First-principles data

Cs$_2$AgBiCl$_6$ double perovskite (Fm-3m, No. 225) / r²SCAN+rVV10 / modulus of elasticity in shear: 11.8 GPa / Young's modulus E: 31.5 GPa / Poisson's coefficient ν: 0.33 / density: 4.29 g/cm3 / bulk modulus (K): 31.6 GPa / universal elastic anisotropy index: 0.44
Zr$_3$Os$_3$BP$_2$ (P-62m, No. 189) / DFT-PBEsol / modulus of elasticity in shear: 126 GPa / Young's modulus E: 324 GPa
NbIr$_3$ (Pm-3m, No. 221) / DFT-r2SCAN / modulus of elasticity in shear: 223 GPa / Young's modulus E: 548 GPa / Poisson's coefficient ν: 0.23 / density: 18.8 g/cm3 / bulk modulus (K): 339 GPa / universal elastic anisotropy index: 0.24 [measured: density = 18.8 g/cm³ (L12)]
zinc blende AlP (F-43m, No. 216) / r²SCAN+rVV10 / modulus of elasticity in shear: 51 GPa / Young's modulus E: 129 GPa
SrLa$_2$Mn$_2$O$_7$ (I4/mmm, No. 139) / r²SCAN+U / modulus of elasticity in shear: 75.1 GPa / Young's modulus E: 194 GPa / Poisson's coefficient ν: 0.29 / density: 6.24 g/cm3 / bulk modulus (K): 158 GPa / universal elastic anisotropy index: 0.13
Hf$_3$Pd$_2$PtGa$_3$ (P-6, No. 174) / DFT-r2SCAN / modulus of elasticity in shear: 76 GPa / Young's modulus E: 198 GPa
Y$_2$Pt$_9$Al (Cmmm, No. 65) / DFT-r2SCAN / modulus of elasticity in shear: 71.4 GPa / Young's modulus E: 191 GPa / Poisson's coefficient ν: 0.34 / density: 15.2 g/cm3 / bulk modulus (K): 195 GPa / universal elastic anisotropy index: 0.47
CaRhPtSi2 (I-4m2) / DFT-r2SCAN / modulus of elasticity in shear: 71.1 GPa / Young's modulus E: 181 GPa / Poisson's coefficient ν: 0.28 / density: 7.79 g/cm3 / bulk modulus (K): 134 GPa / universal elastic anisotropy index: 0.09
Ba2Pt6GaB (R-3m) / DFT-r2SCAN / modulus of elasticity in shear: 26.4 GPa / Young's modulus E: 73.7 GPa / Poisson's coefficient ν: 0.40 / density: 13 g/cm3 / bulk modulus (K): 117 GPa / universal elastic anisotropy index: 1.3
YPd$_5$Ag$_2$ (I4/mmm, No. 139) / DFT-r2SCAN / modulus of elasticity in shear: 46.0 GPa / Young's modulus E: 124 GPa / Poisson's coefficient ν: 0.35 / density: 10.4 g/cm3 / bulk modulus (K): 136 GPa / universal elastic anisotropy index: 1.4
Ni3InGa2 (P6/mmm) / DFT-r2SCAN / modulus of elasticity in shear: 72.7 GPa / Young's modulus E: 185 GPa / Poisson's coefficient ν: 0.27 / density: 8.06 g/cm3 / bulk modulus (K): 137 GPa / universal elastic anisotropy index: 0.12
Na3Mg3Hf7TaN14 (R3) / DFT-r2SCAN / modulus of elasticity in shear: 138 GPa / Young's modulus E: 330 GPa
CaMn2Sb2 (P-3m1) / r²SCAN+rVV10 / modulus of elasticity in shear: 27.8 GPa / Young's modulus E: 70.0 GPa / Poisson's coefficient ν: 0.26 / density: 5.03 g/cm3 / bulk modulus (K): 48.3 GPa / universal elastic anisotropy index: 0.41 [measured: bulk modulus = 42 GPa (single crystal, single-crystal XRD in a diamond anvil cell below 5.4 GPa)]
TaMo$_2$S$_6$ (Cmcm, No. 63) / DFT-r2SCAN / modulus of elasticity in shear: 29 GPa / Young's modulus E: 70 GPa
CaBe2Ge2-type NdNi2As2 / DFT-r2SCAN / modulus of elasticity in shear: 58.0 GPa / Young's modulus E: 151 GPa / Poisson's coefficient ν: 0.30 / density: 8.27 g/cm3 / bulk modulus (K): 129 GPa / universal elastic anisotropy index: 0.13
V$_3$WSe$_8$ (Cm, No. 8) / r²SCAN+rVV10 / modulus of elasticity in shear: 28.0 GPa / Young's modulus E: 69.5 GPa / Poisson's coefficient ν: 0.24 / density: 6.53 g/cm3 / bulk modulus (K): 34.9 GPa / universal elastic anisotropy index: 4.0